Calculated properties

In experiments on Si (Fd-3m), the smallest direct gap is 3.4 eV (300 K). We ran r²SCAN on hexagonal diamond elemental silicon and found that its calculated direct band gap is 1.244 eV.

When LiPdH [P4/mmm] (compare: mixture) is calculated with RPBE, the GGA-RPBE energy gap is 0.00 eV.

We ran r²SCAN+D4 on LiLu₂CuSe₄ [P2₁/m] and found that its conduction-band density of states effective mass is 1.74 m_e, its smallest splitting between the lowest and next conduction bands near the conduction band minimum is 0.07 eV, its smallest principal value of the conduction-band effective mass tensor is 0.26 m_e, its effective electron mass m_n* in the direction of largest mass is 5.07 m_e, its CB to CB+1 separation ΔE at the CBM k-point is 0.31 eV and its hole DOS mass is 1.09 m_e.

We ran GGA-PBE on Sr₃Lu₂O₅Br₂ [I4/mmm] and found that its calculated minimum vertical gap between the valence and conduction bands is 3.09 eV.

We ran an independent-particle absorption spectrum (r²SCAN+rVV10, shifted to HSE06's gap) on Cs4ZrTe3Se [Pnma] (gap: HSE06, wavelength: 589, thickness: 500) and found that its calculated absorption onset offset E_onset − E_g is 0.01 eV, its n at 589 nm is 2.26 and its birefringence at 589 nm is 0.065.

When MgMn2TiO6 [R3] is calculated with r²SCAN+U, the volumetric mass density is 4.48 g/cc.

When gallium(III) chloride [R3̄c] is calculated with SCAN, the calculated band gap is 2.27 eV.

In the lab, Cu (fcc, Fm-3m) at ambient pressure shows a resistivity of 1.72 μΩ cm (293 K). When fcc copper (at 4.5 GPa) is calculated with GGA-PBEsol, the bulk resistivity at room temperature is 1.6 uOhm cm.

When Na₂IF [P4/mmm] is calculated with LDA, the cell volume per atom is 23.6 Å³/atom.

We ran PET-OMat-S (machine-learned potential) on hcp cadmium metal [P6₃/mmc] (at 2 GPa) and found that its minimum optical phonon frequency ω_min at the Γ point (imaginary modes negative) is 48.06 cm⁻¹.

We ran r²SCAN on NaGe₂N₃ [Cmc2₁] and found that its electron effective mass is 0.29 m_e.

When AlO(OH) (Pmn21) is measured, the shear modulus is 145.2 GPa (single crystal, Brillouin scattering). We ran r²SCAN on aluminum oxide hydroxide [Pmn2₁] and found that its shear modulus of elasticity is 147 GPa and its Young's modulus (Y) is 344 GPa.

We ran PET-OMAD-S (machine-learned potential) on Cu3Rh [Pm-3m] and found that its cell volume per atom is 12.0 Å³/atom.

When LiCoNbS4 [P3m1] is calculated with r²SCAN, the cell volume per atom is 16.7 Å³/atom.

We ran r²SCAN+rVV10 on Ca₃S₂Br₂ [R3̄m] and found that its cell volume per atom is 26.5 Å³/atom.

We ran vdW-DF2 on LiGa [Fd-3m] (-3% biaxial strain in the (001) plane) and found that its minimum optical phonon frequency ω_min at the Γ point (imaginary modes negative) is 140.8 cm⁻¹.

When a sheet of Hf₂ZrS₂Se₄ [Cm] (1 layer) is calculated with SevenNet-0+D3(BJ) (machine-learned potential), the energy of cleavage is 0.43 J/m2.

Measurements on Sb2O3 (Pccn) find a size of the birefringence of 0.17 (valentinite, single crystal) and a refractive index of 2.35 (orthorhombic, at 589 nm). When β-diantimony trioxide is calculated with an independent-particle absorption spectrum (r²SCAN, shifted to HSE06's gap), the birefringence at 589 nm is 0.177, the n at 589 nm is 2.25 and the calculated absorption onset offset E_onset − E_g is 0.23 eV.

We ran a learned potential, quasi-harmonic to first order, on a structure that the potential relaxed and DFT didn't on Mg₂Ir₅SiB₂ [P4/mbm] and found that its α_L (directional avg., 300 K, ML potential) is 7.3 ×10⁻⁶ K⁻¹, its linear thermal expansivity α averaged over 300–1000 K with a machine-learned force field is 8.1 ×10⁻⁶ K⁻¹, its mean Grüneisen constant at 300 K using a machine-learned force field is 1.95, its (∂P/∂T)_V at 300 K from a machine-learned interatomic potential is 5.52 MPa/K, its linear thermal expansion coefficient along the a axis at 300 K from a machine-learning potential is 6.9 ×10⁻⁶ K⁻¹ and its α_b (300 K, MLIP) is 6.9 ×10⁻⁶ K⁻¹.

When Ba2OI2 [Ibam] is calculated with GGA-PBE, the net magnetization is 0.00 μB per atom.

When Mn₆PdAu₂ [Fmmm] is calculated with r²SCAN, the cell volume per atom is 15.4 Å³/atom.

When cobalt(IV) fluoride [P2₁/c] is calculated with r²SCAN, the volumetric mass density is 3.66 g/cc and the cohesive energy (E_coh) is 3.46 eV/atom.

When a sheet of lead dibromide [P3̄m1] (3 layers) is calculated with rev-vdW-DF2, the energy of cleavage is 0.18 J/m2.

When Ag3PO4 (P-43n) is measured, the density is 6.37 g/cm³. When silver(I) phosphate [Cm] is calculated with r²SCAN, the volumetric mass density is 6.19 g/cc and the cohesive energy (E_coh) is 4.13 eV/atom.